First-principles data

Bi5Se8 (F-43m) / r2SCAN+rVV10 / imaginary part of the dielectric constant due to interband transitions at 0.5 eV: 14 / imaginary part of the dielectric constant due to interband transitions at 0.75 eV: 2.5 / imaginary part of the dielectric constant due to interband transitions at 1 eV: 7.2 / imaginary part of the dielectric constant due to interband transitions at 1.25 eV: 3.4 / imaginary part of the dielectric constant due to interband transitions at 1.5 eV: 1.0 / imaginary part of the dielectric constant due to interband transitions at 2 eV: 3.4
In4S3 (R-3m) / r2SCAN / average volume per atom: 24 A^3/atom
Pb2TiNbO6 (P4/mmm), +2% biaxial strain in the (001) plane / HSE06 / lowest optical-branch frequency at the BZ center (negative for an imaginary mode): -63.64 cm^-1
amorphous Sb21Ag15Te56Se8 / r2SCAN+rVV10 (remark: a learned potential made the glass; its conductivities tend to be high) / Cahill–Pohl κ_min at 300 K: 0.27 W/m-K / Cahill–Pohl κ_min in the high-temperature limit: 0.28 W/m-K / longitudinal sound velocity: 2.46 km/s / v_T: 1.25 km/s
SrTiSi2O7 (C2) / HSE06 / computed electronic band gap: 4.7 eV
Fm-3m Co2MnGe(100) on P-4m2 InGaP2(001) [zincblende (100)], fit 3 / r2SCAN+rVV10 (remark: this method failed a lab check: work of separation) / separation work: 2.87 J m⁻²
ZrS3(010) (Cmcm), terminated by 2 S, with Zr beneath / r2SCAN+rVV10 / computed surface electronic gap: 1.26 eV
CuF2·2H2O (C2/m) / r2SCAN+rVV10 shifted to the HSE06 gap / n_∞: 1.50 / high-frequency dielectric constant: 2.25 / refractive index at 589 nm: 1.51 / zero-frequency electronic birefringence Δn(0): 0.145 / birefringence at a wavelength of 589 nm: 0.152 / reciprocal dispersive power: 70 [experiment: refractive index 1.502 (powder, at 589 nm, least principal value, grain immersion)]
In7Zr10N15 (P-3m1) / PBEsol / ρ_calc: 6.63 g/cm³ / ΔE vs. competing phases: 47 meV per atom / N(E_F): 0.10 per eV per atom
zircon-type CaCrO4, interstitial H / r2SCAN with HSE06 band edges / (0/+1) level relative to the valence band maximum: 2.48 eV / donor ionization energy (0/+1): 1.22 eV
CrH16C8O2Br2 (P-1) / r2SCAN+rVV10 / chromium electric field gradient (V_zz): -4.77 ×10²¹ V/m² / EFG asymmetry (Cr): 0.64 / abs(C_Q) for Cr: 17.3 MHz / maximum chromium nuclear quadrupole resonance (NQR) frequency: 9.22 MHz / oxygen electric field gradient (V_zz): -20.0 ×10²¹ V/m² / EFG asymmetry (O): 0.69
C15H14O6 (P21) / r2SCAN+rVV10 / convex hull distance ΔE_hull: 313 meV per atom / E_coh: 4.98 eV per atom / ρ_calc: 1.56 g/cm³
ErAgSn (P63mc) / HSE06 / intrinsic carrier conc. (T = 300 K): 4.3e+20 cm^-3 / intrinsic carrier conc. (T = 600 K): 4.5e+20 cm^-3 / intrinsic carrier conc. (T = 900 K): 4.8e+20 cm^-3
Rb2SrMnBr6 (Fm-3m) / r2SCAN+SOC / MAE density: -0.0095 MJ/m³ / MCA energy: -0.021 meV per magnetic atom
TaZn (Pmna) / r2SCAN / ΔH_f: -0.1 eV per atom
Ag3SnCl7 (Cm) / r2SCAN+rVV10 / Sn–Cl nearest-neighbor distance: 2.43 Å / Ag–Cl nearest-neighbor distance: 2.52 Å
Cu2TiTe3 (C2/m), Co at the Cu position, 4i site, fractional coordinates 0.05, 0, 0.15, growth regime where this defect forms most readily / r2SCAN with HSE06 band edges / defect formation energy at the valence band maximum (q = 0): 0.13 eV / defect formation energy at the valence band maximum (q = -1): 0.69 eV
MgAgGa (Pmma) / r2SCAN / L* (CIELAB colour): 91 / CIELAB a*: 0.00 / b* value: -1 / C*: 1
BiScO3 (Pnma), n-type carriers / r2SCAN+SOC / S at carrier concentration 1e+18 cm⁻³ and T = 300 K: -658 uV/K / S at carrier concentration 1e+19 cm⁻³ and T = 300 K: -461 uV/K / S at carrier concentration 1e+20 cm⁻³ and T = 300 K: -273 uV/K / S at carrier concentration 1e+21 cm⁻³ and T = 300 K: -114 uV/K
SrAl2O4 (C2) / r2SCAN / Pugh's ratio B/G: 1.82 / longitudinal speed of sound: 6.45 km/s / sound velocity v_T (shear mode): 3.63 km/s / Debye sound velocity v_D: 4.04 km/s / Debye characteristic temperature: 502 K / glass limit of κ_lat: 1.3 W/m-K
Hg2(H4TeO6)(H6TeO6)·2H2O (P-1), (10-1) surface, ending in H over O (out of HO3), half a plane of H and H, from the bulk band edges / HSE06 / surface ionization potential (IP): 6.8 eV
Ni3FeTe4 (P-43m) / r2SCAN / magnitude of m_s(Fe) with SOC: 2.92 μB
Na14Mg2S9 (P-3) / r2SCAN / m_e* (∥ ab): 0.33 m₀ / m_e* along c: 0.34 m₀
Ca6Ge2NS (P21/c) / r2SCAN+rVV10 / on-site magnetic moment m_Ge: 0.18 μB
Mg5SnO4(BO3)2 (C2/m) / r2SCAN / number of 5s electrons per tin atom in filled states: 0.7 / occupied Sn 5s band center relative to the valence band maximum: -6.33 eV / number of 5p electrons per tin atom in filled states: 0.9 / occupied Sn 5p band center relative to the valence band maximum: -3.56 eV / number of 2p electrons per boron atom in filled states: 1.0 / occupied B 2p band center relative to the valence band maximum: -4.23 eV
Ca4P2ClI (R-3m) / PET-OMat-S+D3(BJ) (machine-learned potential) / ΔH_f: -1.7 eV per atom
InAl3P4 (P-43m), In monovacancy / HSE06 / (+1/+3) level relative to the valence band maximum: 0.97 eV / (+1/+3) level's depth below the conduction band minimum: 1.44 eV / (-1/+1) level relative to the valence band maximum: 1.06 eV / (-1/+1) level's depth below the conduction band minimum: 1.35 eV / (-2/-1) level relative to the valence band maximum: 1.32 eV / (-2/-1) level's depth below the conduction band minimum: 1.09 eV
TaIrSn(331) (F-43m) / r2SCAN+rVV10 (remark: may be polar) / E_surf: 2.6 J m⁻²
CuP10 (P-1), neutral P vacancy, site 2i at 0.05 0.32 0.92, P-rich / r2SCAN+rVV10 / E_form: 1.3 eV
Sc2Pt3Si2 (Pbam) / HSE06+SOC / intrinsic S at 300 K: 16 uV/K / intrinsic S at 600 K: 22 uV/K / intrinsic S at 900 K: 21 uV/K
CaPt5Sb (R-3) / r2SCAN / Pt–Sb nearest-neighbor distance: 2.53 Å / distance between nearest platinum atoms: 2.71 Å / Ca–Pt nearest-neighbor distance: 3.10 Å
Na2SrGdF8 (I-4m2) / r2SCAN / plasma energy: 1.07 eV / root-mean-square Fermi velocity: 0.99 ×10⁵ m/s / λ × ρ_0: 46.9 ×10⁻¹⁶ Ω m² / smallest intraband plasma frequency: 0.56 eV / maximum plasma frequency: 1.24 eV / resistivity × MFP along the best axis: 35.7 ×10⁻¹⁶ Ω m²